crystal  space group  theory  a-axis resistivity at 300 K [μΩ-cm]  ρc(300 K) [μΩ-cm]  measured
GaZr3N2  P63/mmc  r²SCAN  67  69  -
PrNi2B2C  I4/mmm  r²SCAN  14  24  resistivity 33 μΩ cm (single crystal, in the basal plane, 295 K, dc four-probe)